Values from experiment

- Na2S (antifluorite, Fm-3m, 12 atoms per cell): volume of the conventional unit cell (measured) 279.6 Å³, or 23.30 Å³ per atom
- SrPt4Ge12 (filled skutterudite, Im-3, 34 atoms per cell): volume of the conventional unit cell (measured) 649.5 Å³, or 19.10 Å³ per atom
- In3Co (P42/mnm, 16 atoms per cell, diffraction): volume of the conventional unit cell (measured) 331.3 Å³, or 20.70 Å³ per atom
- DyNiAl (ZrNiAl type, P-62m, Z = 3): volume of the conventional unit cell (measured) 161.9 Å³, or 17.99 Å³ per atom